Calculated properties

According to r2SCAN+rVV10 shifted to the HSE06 gap, Rb3Pm2TmSe6 (C2/m, #12) (remark: 4f levels left out) has an energy at which direct absorption first reaches 1 per micrometre of 3.35 eV, a theoretical absorption edge offset above E_g of 0.68 eV, an energy at which direct absorption first reaches 10 per micrometre of 3.46 eV, an α at 589 nm (direct transitions only) of 0.00 per μm and an ideal solar cell efficiency η (thickness L = 0.5 μm, direct absorption) of 1.6 %. According to r2SCAN meta-GGA, MoP2 (Cmc21, #36) has a K_0 of 182 GPa. Experimentally, it has a bulk modulus of 238 GPa (equation-of-state fit to compression data). At the HSE06+D3 level, CuF (F-43m) shows a theoretical E_g (direct) of 0.42 eV. According to r2SCAN+rVV10, RbLa2Cl6 (C2/c, #15) has an average atomic basin volume of rubidium from Bader analysis of 28.3 Å3, an average atomic basin volume of lanthanum from Bader analysis of 21.4 Å3 and an average atomic basin volume of chlorine from Bader analysis of 30.4 Å3. According to r2SCAN+rVV10, SnGeSe2 (P21/m) has a hole DOS effective mass of 0.96 m0, a VB effective density of states at 300 K of 2.4e+19 cm^-3 and an energy spacing of the two uppermost valence bands of 0.33 eV. At the r2SCAN+U level, Sr3Mn2O6 (I4/mmm, #139) shows a V_zz at the Mn nucleus of -5.68 ×10²¹ V/m², an asymmetry parameter of the electric field gradient at Mn of 0.00, a Mn NQCC (absolute value) of 45.3 MHz and a position of the highest-frequency peak in the manganese NQR spectrum of 13.6 MHz. At the r2SCAN+rVV10 with HSE06 band edges level, the O vacancy in Au2O(SeO3)2 (Pba2, #32) (Wyckoff position 2a (0, 0, 0.69)) shows a N_unpaired (q = 0) of 0.00 and a N_unpaired (q = -1) of 1. At the r2SCAN+rVV10 level, NiPS3 (R-3, #148) shows a u_rms of Ni along c at 298 K of 0.121 angstrom, a root-mean-square displacement of nickel perpendicular to the c axis at 298 K of 0.086 angstrom, a u_rms of P along c at 298 K of 0.104 angstrom, a root-mean-square displacement of phosphorus perpendicular to the c axis at 298 K of 0.075 angstrom, a u_rms of S along c at 298 K of 0.112 angstrom and a root-mean-square displacement of sulfur perpendicular to the c axis at 298 K of 0.085 angstrom. At the r2SCAN + SOC level, negative charge carriers (e⁻) in CaPtTeO6 (P312, #149) shows a thermoelectric power at 600 K and a carrier density of 1e+18 cm⁻³ of -759 uV/K, a thermoelectric power at 600 K and a carrier density of 1e+19 cm⁻³ of -561 uV/K, a thermoelectric power at 600 K and a carrier density of 1e+20 cm⁻³ of -365 uV/K and a thermoelectric power at 600 K and a carrier density of 1e+21 cm⁻³ of -181 uV/K. At the r2SCAN+rVV10 shifted to the HSE06 gap level, SrCuScTe2Se (Cmcm, #63) shows a real part of the refractive index for E ∥ a at 589 nm of 3.47, a refractive index for 589 nm light polarised parallel to the b-axis of 3.37 and a n (E ∥ c, λ = 589 nm) of 3.47. At the r2SCAN shifted to the HSE06 gap + SOC level, PbAc2S4 (I-42d, #122) shows a n_∞ of 2.76, a high-frequency dielectric constant of 7.60, a refractive index at a wavelength of 589 nm of 3.00, a double refraction at long wavelengths of 0.051, an optical birefringence at 589 nm of 0.084 and a ν_d of 8.0. According to r2SCAN meta-GGA, PtNi3 (I4/mmm, #139) (magnetic moments reversed on every other (100) plane) has a theoretical energy gap of 0.0 eV.